{"formula": "MgZn2Te3", "sg": "Cc", "case": "Mn on Mg's site", "xc": "r2SCAN+rVV10 with HSE06 band edges", "unpaired electrons (charge 0)": 5}
{"formula": "Zr4RhCu", "sg": "Cmmm, No. 65", "case": "at the lattice parameters of Ti4RhCu", "xc": "HSE", "lowest optical phonon at the zone centre (negative if imaginary) [cm⁻¹]": 106.0}
{"formula": "FeMoO4Cl", "sg": "P4/nmm, No. 129", "case": "2D sheet, number of layers: 1", "xc": "r2SCAN+rVV10", "remark": "not the ground state", "mean distance to the nearest neighbour [Å]": 1.847, "height between the outermost atoms [Å]": 7.440, "lattice constant a [Å]": 6.657}
{"formula": "C16H6CoN10", "sg": "P2_1/c, No. 14", "xc": "r2SCAN+rVV10", "volume [Å³ per atom]": 12.3}
{"formula": "lanthanum zirconate", "sg": "Cmc2_1, No. 36", "case": "(100) facet, terminated by La2Zr2O7 over La2Zr2O7", "xc": "r²SCAN", "filled surface states above valence top [eV]": 0.29, "tensile surface stress averaged over directions [N/m]": 1.2}
{"formula": "RbLuTe2", "sg": "R-3m, No. 166", "case": "at the lattice parameters of CsLuTe2", "xc": "r²SCAN", "lowest optical phonon at the zone centre (negative if imaginary) [cm⁻¹]": 50.68, "mean electronic relative permittivity": 5.645, "long-wavelength refractive index (mean over directions)": 2.376, "birefringence (extraordinary less ordinary index)": -0.330}
{"formula": "In2Ge2O7", "sg": "Fd-3m", "case": "Ge vacancy", "xc": "r2SCAN with HSE06 band edges", "transition level above valence band (0/-2) [eV]": 2.29, "transition level below conduction band (0/-2) [eV]": 0.80, "transition level above valence band (-2/-4) [eV]": 2.78, "transition level below conduction band (-2/-4) [eV]": 0.31}
{"formula": "Ba4In2Te2Se5", "sg": "P4/mbm, No. 127", "case": "In_Ba, on the 4g position, fractional coordinates 0.15, 0.66, 0", "xc": "r2SCAN+rVV10 with HSE06 band edges", "transition level above valence band (+1/0) [eV]": 0.95, "transition level below conduction band (+1/0) [eV]": 1.71, "transition level above valence band (0/-1) [eV]": 1.01, "transition level below conduction band (0/-1) [eV]": 1.66}
{"formula": "Li7CrN4", "sg": "P42/nmc", "xc": "r2SCAN with spin–orbit coupling", "orbital moments (spins along c, Cr) [μB]": -0.003, "orbital moments (spins along a, Cr) [μB]": -0.017}
{"formula": "Hg6Cd30O35Cl", "sg": "Pm, No. 6", "case": "spin-restricted", "xc": "r²SCAN", "density [g/cm³]": 8.85, "cohesive energy [eV/atom]": 2.95, "states at Fermi level [per eV per atom]": 0.022}
{"formula": "SrPb2Bi", "sg": "P4/mmm, No. 123", "case": "(001) facet", "xc": "r2SCAN+rVV10", "surface energy [J/m²]": 0.58}
{"formula": "WMo", "sg": "Fd-3m, No. 227", "xc": "PBEsol+DMFT", "calculated band gap [eV]": 0.00}
{"formula": "Mg2TeSe", "sg": "R3m, No. 160", "xc": "AFQMC on cohesion (with the RPA's size correction)", "cohesive energy by AFQMC [eV per atom]": 3.299, "share of the cohesive energy that comes from correlation [%]": 30}
{"formula": "HgS", "sg": "P42/mnm", "xc": "Stillinger-Weber (force field)", "volume [Å³ per atom]": 27.1, "expt.": "HgS (F-43m): volume = 25.05 Å³/atom (diffraction)"}
{"formula": "SnSiO4", "sg": "R3m, No. 160", "xc": "GGA-PBEsol", "hole mass (harmonic mean over directions) [m_e]": 3.123}
{"formula": "BaZn2AgGa", "sg": "I4mm", "xc": "GGA-PBEsol", "elastic constant C33 [GPa]": 72.20, "elastic constant C44 [GPa]": 19.23, "highest zone-centre vibration of the computed cell [cm⁻¹]": 183.1, "energy of mixing from BaZn3Ga and BaAg3Ga in the I4mm structure [meV/atom]": -8.946, "Poisson's ratio (Hill average)": 0.389, "longitudinal speed of sound in a polycrystal [km/s]": 3.278}